Crystal; Space group; Case; Method; Remark; Energy of formation [eV per atom]; experiment
orthorhombic RhAuAl₂; No. 38; -; r2SCAN; -; -0.70; -
cubic Ba₂IrAuZn₆; No. 225; -; r2SCAN; -; -0.35; -
orthorhombic CuNi₃O₄; No. 65; -; r2SCAN+U; -; -1.09; -
orthorhombic Ba₃Ni₂Zn; No. 62; -; r2SCAN; -; 0.03; -
hexagonal SrP; No. 189; -; r2SCAN; -; -1.25; -
orthorhombic Ba₃Al₂Si₃; No. 63; -; r2SCAN; -; -0.43; -
orthorhombic perovskite sodium magnesium trifluoride; -; -; rev-vdW-DF2; -; -3.37; formation enthalpy = -1716 kJ/mol (298 K)
Ti0.5Lu0.5B2; P6/mmm; random alloy; r2SCAN; -; -0.88; -
orthorhombic NbSi; No. 62; -; r2SCAN-L; -; -0.50; -
Mg2VO3; P-3m1; -; LDA; doubtful: it includes the strain energy of another functional's geometry; -2.65; -
cubic FeRu₁₆Si₁₅; No. 225; -; r2SCAN; -; -0.62; -
hexagonal Lu₂Ni₁₇; No. 194; -; r2SCAN; -; -0.18; -
BaCa3Pt; P-1; -; r2SCAN+rVV10; -; -0.44; -
triclinic C₁₀H₁₃ClN₆O₃; No. 2; -; r2SCAN+rVV10; -; -0.27; -
trigonal Al₃P₂As; No. 156; -; r2SCAN; -; -0.70; -
tetragonal Rb₂Ca₂SbBi; No. 99; -; SevenNet-0 (machine-learned potential); doubtful: it relaxed to a cell whose proportions differ from the given one's by over 8%; -0.73; -